First-principles data

Formula  Symmetry  Case  measured  Theory  Result
NaO10Te4Y  P42/nbc  r²SCAN-relaxed geometry  -  HSE06 hybrid DFT  calculated E_g^dir 4.50 eV
N5NbWZr  Pnma  -  -  r2SCAN meta-GGA  calculated E_g^dir 1.68 eV
Cl6InK2Mn  P-1  -  -  HSE06 hybrid DFT  calculated E_g^dir 2.53 eV
Al3BaLiN4  P42/m  -  -  HSEsol  calculated E_g^dir 3.56 eV; mass density 4.41 g cm⁻³; energy relative to competing phases 25 meV per atom
CdPb2S6U  R3  -  -  HSE06 hybrid DFT  calculated E_g^dir 1.99 eV; calculated band gap with SOC 1.71 eV; calculated SOC-corrected minimum direct gap 1.72 eV
AgBeF3  C2/c  -  -  r2SCAN meta-GGA  calculated E_g^dir 2.75 eV
Br2Cs2K2O  I4/mmm  -  -  HSE06 hybrid DFT  calculated E_g^dir 2.51 eV; calculated band gap with SOC 2.50 eV
alpha-germanium(II) selenide  -  -  smallest direct gap 1.15 eV (single crystal, room-temperature absorption)  revTPSS  calculated E_g^dir 0.82 eV
CdO9Pu2Rb3  Cm  -  -  HSE06 hybrid DFT  calculated E_g^dir 2.40 eV
CrZrTiO6  P42nm  -  -  HSE06 hybrid DFT  calculated E_g^dir 1.74 eV
aluminium arsenite  R-3  -  -  r2SCAN0  calculated E_g^dir 6.92 eV; mass density 3.85 g cm⁻³; energy relative to competing phases -10 meV per atom
In2O3  Pbcn  -  In2O3 (cubic, Ia-3): band gap 2.8 eV (direct)  HSE06 hybrid DFT  calculated E_g^dir 2.48 eV; calculated band gap with SOC 2.48 eV
GeO5TlU  C2/c  -  -  HSE06 hybrid DFT  calculated E_g^dir 3.52 eV
BCCeCsO6  P-1  -  -  HSE06 hybrid DFT  calculated E_g^dir 3.15 eV
C15H14O6  P21  -  -  r2SCAN+rVV10  calculated E_g^dir 3.78 eV
GeKRbSSe2  C2/m  -  -  HSE06 hybrid DFT  calculated E_g^dir 2.45 eV; calculated band gap with SOC 2.39 eV
CsBaMg2F7  P4/mmm  -  -  HSE06 hybrid DFT  calculated E_g^dir 8.47 eV; calculated band gap with SOC 8.37 eV
F8SnY2  C2/m  -  -  HSE06 hybrid DFT  calculated E_g^dir 5.40 eV; calculated band gap with SOC 5.10 eV; calculated SOC-corrected minimum direct gap 5.34 eV
Cs5InPb8  R-3m  -  -  r2SCAN meta-GGA  calculated E_g^dir 0.76 eV; calculated band gap with SOC 0.72 eV
Al2Fe2Mn2Si5  P-4c2  -  -  HSE06 hybrid DFT  calculated E_g^dir 0.65 eV
Ce2O3  P-3m1  -  band gap 2.4 eV (optical measurement)  MS2  calculated E_g^dir 0.55 eV
LaNpRb2Se4  P2/m  -  -  r2SCAN+rVV10  calculated E_g^dir 0.98 eV; calculated band gap with SOC 0.81 eV
BiO6PtSc  P42nm  -  -  r2SCAN meta-GGA  calculated E_g^dir 0.33 eV; calculated band gap with SOC 0.41 eV
BiO4Sc  I41md  -  -  HSE06 hybrid DFT  calculated E_g^dir 1.36 eV; calculated band gap with SOC 1.39 eV